Calculated properties

Task: estimate the r2SCAN+rVV10 with HSE06 band edges result for Cl vacancy in alpha-BeCl2 (Ibam) (in the growth that favours it most).
Answer: formation energy with Fermi level in mid gap 1.96 eV

Task: estimate the r2SCAN meta-GGA result for CaPd5Au7 (Imm2).
Answer: absorption of a small sphere in water (400 to 700 nm) 21 μm²/μm³ and absorption of a small sphere in water (700 to 1350 nm) 5.9 μm²/μm³

Task: estimate the r2SCAN+rVV10 result for monoclinic CuAl(11-2) grown on rhombohedral RbNdS2(10-14).
Answer: shortest distance across 2.27 Å and interface dipole 1.50 eV

Q: What does r2SCAN meta-GGA give for Pd4SiGe (Imma)?
A: The lowest optical phonon at the zone centre (negative if imaginary) is 12.89 cm⁻¹.

Q: What does r2SCAN meta-GGA give for Sc5Ir4Zn (P4/mmm)?
A: The states at the Fermi level is 0.21 per eV per atom.

Task: estimate the a learned potential result for amorphous 85.7SiO2–7.4Al2O3–6.9Ta2O5 (mol%).
Answer: density 2.803 g/cm³, number density 64.643 atoms/nm³ and mean coordination of the cations 4.117

Task: estimate the r2SCAN+rVV10 result for TaSeS (P-3m1).
Answer: shear modulus 29.7 GPa, Young's modulus 74.2 GPa, Poisson ratio 0.25, density 7.73 g/cm³, hydrostatic bulk modulus 35.5 GPa and universal anisotropy index 5.9

Task: estimate the HSE06 hybrid DFT result for PtSbP (P213).
Answer: calculated least direct gap 1.16 eV, calculated band gap with spin-orbit coupling 0.70 eV and calculated least direct gap with spin-orbit coupling 1.17 eV

Q: What does r2SCAN meta-GGA give for CoCu3Al6 (P3m1)?
A: The bulk modulus is 127 GPa.

Q: What does r2SCAN meta-GGA give for the (100) double perovskite Ba2NiOsO6 surface (top layer half a layer of Ba2O2, then NiOsO4)?
A: The moment within spheres of topmost atoms (Ni) is 1.62 μB and the moment within spheres of topmost atoms (Os) is 0.76 μB.

Task: estimate the r2SCAN meta-GGA result for YNi2Ga3 (Cmcm).
Answer: mean Bader charge (Y) 1.63 e, mean Bader charge (Ni) -0.55 e and mean Bader charge (Ga) -0.18 e

Task: estimate the r2SCAN meta-GGA result for BaSiO3 (P-1).
Answer: energy above hull 28 meV/atom, cohesive energy 6.26 eV/atom and density 4.37 g/cm³
In experiments on BaSiO3 (P212121), the density is 4.4 g/cm³ (given as specific gravity).

Q: What does r2SCAN meta-GGA give for Ruddlesden–Popper Li2SrTa2O7 (Cmcm)?
A: The formation energy is -3.05 eV/atom.

Q: What does r2SCAN meta-GGA give for Y2MgFeC (P4/mmm)?
A: The largest spin moment within a sphere is 2.03 μB.

Q: What does r2SCAN+rVV10 give for Sr4Ga2Bi5 (P2/m)?
A: The resistivity times mean free path along worst axis is 38.9 ×10⁻¹⁶ Ω m².

Task: estimate the r2SCAN+SOC result for TeSe5 (C2) (remark: The undoped crystal's own electrons and holes change the coefficient by 10 μV/K or more up to 10¹⁸ per cm³ at 900 K, and the second set's often at heavier doping and lower temperature too. Those values hang on the gap, and on giving electrons and holes the same relaxation time. r2SCAN usually makes a gap too narrow. HSE06 gives these bands a gap of 1.30 eV).
Answer: undoped conductivity over relaxation time (600 K) 0.0023 ×10¹⁸ per Ω m s and undoped conductivity over relaxation time (900 K) 0.069 ×10¹⁸ per Ω m s

Q: What does r2SCAN meta-GGA give for RbCoTiS3 (P2_1/m)?
A: The electron effective mass is 1.20 m_e.

Task: estimate the r2SCAN meta-GGA result for Sc3Se2S2 (C2/m).
Answer: lattice constant a 12.36 Å, lattice constant b 3.729 Å, lattice constant c 6.581 Å, density 3.963 g/cm³, mean distance to the nearest neighbour 2.635 Å and β of the conventional cell 99.47 °

Q: What does r2SCAN+rVV10 give for C18H16CoN6O2S2 (P-1)?
A: The electron mass (at 5° from [1−1−1]) is 28 m_e.

Q: What does r2SCAN meta-GGA give for Sr2Ag3GaGe4 (P-4m2)?
A: The permittivity at 633 nm (ε1) is 3.3 and the permittivity at 633 nm (ε2) is 16.

Task: estimate the r2SCAN meta-GGA result for Ba2ZrO4 (Pbam).
Answer: formation energy -3.26 eV/atom

Q: What does r2SCAN+rVV10 give for cubic Fe(100) grown on orthorhombic BaTiO3(100)?
A: The shortest distance across is 1.90 Å and the interface dipole is -1.14 eV.

Task: estimate the r2SCAN with HSE06 band edges result for Cu at an interstitial site (Cu_i) in α-BeO (remark: further charges may be stable).
Answer: transition level above valence band (+3/+2) 0.68 eV, transition level below conduction band (+3/+2) 8.89 eV, transition level above valence band (0/-1) 7.34 eV and transition level below conduction band (0/-1) 2.23 eV

Task: estimate the r2SCAN meta-GGA result for Mo3Rh4 (Immm).
Answer: mean Bader basin volume (Mo) 13.3 Å³ and mean Bader basin volume (Rh) 15.2 Å³

Task: estimate the r2SCAN meta-GGA result for SmZn2 (Imma).
Answer: elastic constant (C44) 28.4 GPa, elastic constant (C55) 45.1 GPa and elastic constant (C66) 27.6 GPa

Task: estimate the r2SCAN+rVV10 result for the (105) TlBC4N4 surface (I4_1/a).
Answer: surface energy 0.24 J/m2

Q: What does r2SCAN+U+rVV10 give for MoF5 (Pbcm)?
A: The bulk modulus is 16 GPa.

Q: What does r2SCAN meta-GGA give for KNaV2O6 (C2/c)?
A: The volume is 14.8 Å³/atom.
As measured, KNaV2O6 (C2/c) has a volume of 15.07 Å³/atom (296 K, diffraction).

Task: estimate the r2SCAN meta-GGA result for ordered Ba0.25Sr0.75 (Pmmm).
Answer: elastic constant (C11) 20.7 GPa, elastic constant (C12) 10.6 GPa, elastic constant (C13) 1.7 GPa, elastic constant (C22) 12.3 GPa, elastic constant (C23) 9.5 GPa and elastic constant (C33) 21.6 GPa

Q: What does DFT-LDA give for PtPdSe2S2 (C2/m) (remark: doubtful: it includes the strain energy of another functional's geometry)?
A: The energy of mixing from PtPdS4 and PtPdSe4 in the C2/m structure is -2.746 meV/atom.

Q: What does r2SCAN+rVV10 give for Rb2Cu(O2)Cl4 (I4/mmm)?
A: The nearest neighbours (O–O) is 1.21 Å, the nearest neighbours (Cu–Cl) is 2.27 Å and the nearest neighbours (Rb–Cl) is 3.37 Å.

Q: What does HSE06 hybrid DFT give for substitutional Ta on the W site (Ta_W) in I-Cu2WS4?
A: The transition level above valence band (0/-1) is 0.47 eV and the transition level below conduction band (0/-1) is 1.86 eV.